compound; space group; case; theory; remark; result; measured
CuCoAlO4; P4_122; -; r2SCAN+U; -; "root-mean-square displacement of copper along the c axis at 298 K 0.058 angstrom; rms displacement of Cu perpendicular to c at 298 K 0.057 angstrom; root-mean-square displacement of cobalt along the c axis at 298 K 0.066 angstrom; rms displacement of Co perpendicular to c at 298 K 0.064 angstrom; root-mean-square displacement of aluminum along the c axis at 298 K 0.060 angstrom; rms displacement of Al perpendicular to c at 298 K 0.060 angstrom"; -
alpha-TaO(PO4); -; holes; r2SCAN with spin–orbit coupling; -; "highest power factor normalised by the relaxation time at room temperature 27 ×10¹⁰ W/(m K² s); highest power factor normalised by the relaxation time at 600 K 49 ×10¹⁰ W/(m K² s); highest power factor normalised by the relaxation time at 900 K 61 ×10¹⁰ W/(m K² s)"; -
K2GdF5; Pnma; -; r2SCAN meta-GGA; -; "mean K Bader volume 18.4 Å3; mean Gd Bader volume 14.2 Å3; mean F Bader volume 15.8 Å3"; -
FePd4Co4; C2/m; -; HSE06 hybrid DFT; doubtful: it includes the strain energy of another functional's geometry; ΔH_f -0.3 eV per atom; -
Cs2InCrI3Cl3; Fmm2; -; HSE06 hybrid DFT; -; highest spin moment of any atom 3.025 μB; -
Ag3Au5; Amm2; -; r2SCAN+rVV10+SOC; -; ΔH_f -0.1 eV per atom; -
Li2YScAg2In2; P-4m2; -; r2SCAN meta-GGA; -; "number of electrons in occupied 5s states per In atom 1.2; DOS-weighted average of E − E_F over occupied In 5s states -6.03 eV; number of electrons in occupied 5p states per In atom 3.0; DOS-weighted average of E − E_F over occupied In 5p states -2.08 eV"; -
Hf3PN6; Cmc2_1; -; r2SCAN with spin–orbit coupling; The undoped crystal's own electrons and holes change the coefficient by 10 μV/K or more up to 10²¹ per cm³ at 300 K, up to 10²¹ at 600 K and up to 10²¹ at 900 K, and the second set's often at heavier doping and lower temperature too. Those values, of which some even have their sign reversed, hang on the overlap, and on giving electrons and holes the same relaxation time. r2SCAN can close a real gap. HSE06 gives these bands no gap; "σ/τ (undoped, 300 K) 130 ×10¹⁸ per Ω m s; σ/τ (undoped, 600 K) 130 ×10¹⁸ per Ω m s; σ/τ (undoped, 900 K) 130 ×10¹⁸ per Ω m s"; -
BaIn6Sn2; P4/mmm; -; r2SCAN meta-GGA; -; "mean Bader effective charge Q_B of Ba 1.25 e; mean Bader effective charge Q_B of In 0.01 e; mean Bader effective charge Q_B of Sn -0.67 e"; -
K3CeP2S8; P21/c; (12-1) surface, ending in K4S2 over K2Ce2S10; r2SCAN+rVV10; -; direction-averaged surface stress (tensile positive) 0.1 N/m; -
Ba2BiInS5; Cmc2_1; -; revTPSS; -; cell volume per atom 27 Å³/atom; volume = 27.36 Å³/atom (293 K, diffraction)
PdNiSn4; P4/mmm; -; DFT-LDA; -; electronic density of states near the Fermi level (within about 0.2 eV) 0.429 states/eV per atom; -